Crystal & Symmetry & System & Method & Remark & Result & experimental value \\
\hline
Sc3Ta2NbC6 & C2/m & - & r2SCAN & - & resistivity times mean free path along worst axis 29.1 ×10⁻¹⁶ Ω m² & - \\
Hf2VNi9 & P4/mmm & - & r2SCAN & - & sizes of spin moments (with spin-orbit coupling, V) 1.13 μB; net spin moment (with spin-orbit coupling) 1.29 μB per formula unit & - \\
Al$_4$CdAs$_4$S & Cm & - & HSE06 & - & calculated band gap 2.37 eV & - \\
Au$_4$Pt$_3$La$_2$ & Fmmm & - & r2SCAN & - & states at Fermi level with spin-orbit coupling 0.40 per eV per atom & - \\
Ca$_{0.508}$Mg$_{0.492}$S & Fm$\bar{3}$m & randomly mixed alloy & HSE06 & - & calculated band gap with spin-orbit coupling 3.80 eV; calculated gap bowing -0.91 eV & - \\
FeRh5Cu2 & I4/mmm & - & r2SCAN & - & resistivity times mean free path along worst axis 12.5 ×10⁻¹⁶ Ω m² & - \\
Sn$_2$TeSe$_4$S$_2$ & C2 & - & r2SCAN+D3(BJ) & - & highest zone-centre vibration of the computed cell 293.6 cm⁻¹; energy of mixing from Sn2TeS6 and Sn2TeSe6 in the P-31m structure 3.097 meV/atom & - \\
brownmillerite Al$_2$Ca$_2$O$_5$ & - & at 600 K & r2SCAN & - & lattice thermal conductivity (a) 3.0 W/(m K); lattice thermal conductivity (b) 3.3 W/(m K); lattice thermal conductivity (c) 3.5 W/(m K) & - \\
CaPd6Bi & Amm2 & - & PBEsol & - & volume 16.6 Å³/atom & - \\
ZrMnPt2 & I-4m2 & - & r2SCAN & - & energy of formation -0.91 eV/atom & - \\
Li2CaHfCl8 & P-1 & - & r2SCAN+rVV10 & - & hole mass (at 10° from [110]) 2.9 m_e; hole mass (at 15° from [1−10]) 6.3 m_e; hole mass (at 11° from the normal to the ab plane) 13 m_e & - \\
Ti3N2 & R-3c & - & r2SCAN & - & absorption of a small sphere in water (400 to 700 nm) 15 μm²/μm³; absorption of a small sphere in water (700 to 1350 nm) 6.2 μm²/μm³ & - \\
MnAgTlBr$_6$ & P312 & - & r2SCAN+U+rVV10 & - & energy of formation -0.73 eV/atom & - \\
MgSiB$_2$O$_6$ & R$\bar{3}$ & at 300 K & r2SCAN & - & median free path (heat carriers) 37 nm; median speed (heat carriers) 5.8 km/s; median lifetime (heat carriers) 6.1 ps & - \\
interface between palladium(001) and tantalum(V) nitride (110) & - & - & r2SCAN+rVV10 & - & spacing 1.67 Å & - \\
GeSSe & P3m1 & on the lattice of HfSSe & rVV10 & - & lowest optical phonon at the zone centre (negative if imaginary) 14.91 cm⁻¹ & - \\
GaIrFeTi & F$\bar{4}$3m & - & vdW-DF2 & doubtful: it includes the strain energy of another functional's geometry & energy of formation -0.47 eV/atom & - \\
copper gallium diselenide (101) covered by LiAlGe(110) & - & - & r2SCAN+rVV10 with HSE06 band edges & - & valence offset (film less substrate) 1.24 eV; conduction offset (film less substrate) 0.202 eV & - \\
wurtzite GaN & P63mc & As on N's site next to Fe on Ga's site & HSE06 & - & binding energy (positive if they attract) (Fermi level at the valence band's top) 0.99 eV; binding energy (positive if they attract) (Fermi level at mid-gap) 0.21 eV; binding energy (positive if they attract) (Fermi level at the conduction band's bottom) 0.32 eV; binding energy (positive if they attract) (between neutral defects) 0.21 eV & - \\
Fr$_6$OTe$_2$ & P$\bar{3}$m1 & - & r2SCAN+rVV10 & - & volume 44.0 Å³/atom & - \\
CeCa$_2$LiTe$_4$ & P2/m & - & r2SCAN+rVV10 & - & electron density of states mass 0.77 m_e; effective density of conduction states at 300 K 1.7e+19 per cm³; distance to the next conduction band of its spin 0.27 eV; hole density of states mass 28 m_e; effective density of valence states at 300 K 3.6e+21 per cm³; distance to the next valence band of its spin 0.52 eV & - \\
orthorhombic Ca$_2$Ge & - & $\mathrm{Ge_{i}}$, in the growth that favours it most & r2SCAN with HSE06 band edges & - & formation energy with Fermi level in mid gap 1.93 eV & - \\
AuInSn & Pnma & - & r2SCAN & - & wavelength (dip in reflectance) 420 nm; reflectance (dip in reflectance) 66 % & - \\
Nb$_3$Se$_2$Te$_4$ & P3m1 & at 4 GPa & HISS & - & calculated band gap 0.00 eV & - \\
B-V$_2$O$_5$ & C2/c & - & r2SCAN & - & mean linear thermal expansion at 300 K 8.3 ppm/K; mean linear thermal expansion from 300 to 1000 K 9.4 ppm/K; fully quasi harmonic thermal expansion at 300 K 8.7 ppm/K; mean Gruneisen parameter at 300 K 1.03; thermal pressure at 300 K 2.9 MPa/K; zero point swelling 0.66 % of volume & V2O5 (Pmmn): linear thermal expansion coefficient = 17.2 10⁻⁶/K (303 to 902 K, X-ray powder diffraction) \\
ZrNb3C4 & Pm-3m & - & HSE06 & - & energy of formation -0.76 eV/atom & - \\
monolayer bismuth oxyiodide/1T-TaSe$_2$ & - & - & r2SCAN+rVV10 & - & unrelaxed work of separation 0.234 J/m²; spacing 3.56 Å; work function of the contact 4.84 eV & - \\
Ba3Pu2O5S2 & I4/mmm & - & HSE06 & - & calculated band gap 3.10 eV & - \\
In$_3$Ni$_{12}$Sb & P4/mmm & - & HSE06 & - & sizes of the largest moments within atomic spheres (Ni) 0.70 μB & - \\
IrCs$_2$Br$_2$F$_4$ & I4/mmm & - & r2SCAN+rVV10 & - & electrons per atom (filled shells, Cs 5p) 6.0; band centre from the valence band top (filled shells, Cs 5p) -7.19 eV; electrons per atom (filled shells, Ir 5d) 6.7; band centre from the valence band top (filled shells, Ir 5d) -3.27 eV; electrons per atom (filled shells, Br 4p) 5.4; band centre from the valence band top (filled shells, Br 4p) -2.00 eV & - \\
half-Heusler IrMnSb & - & - & PBEsol & - & plasma energy (carriers by spin, majority) 3.6 eV; states at Fermi level (carriers by spin, majority) 0.38 per eV per atom; electron phonon coupling lambda (carriers by spin, majority) 0.54; transport electron phonon coupling (carriers by spin, majority) 0.58; plasma energy (carriers by spin, minority) 0.20 eV; states at Fermi level (carriers by spin, minority) 0.032 per eV per atom & - \\
NaTeO$_2$Cl & P2$_1$/m & - & r2SCAN & - & hole mass (at 23° from the normal to the bc plane) 1.6 m_e; hole mass (along b) 3.1 m_e; hole mass (at 11° from [10−1]) 3.5 m_e & - \\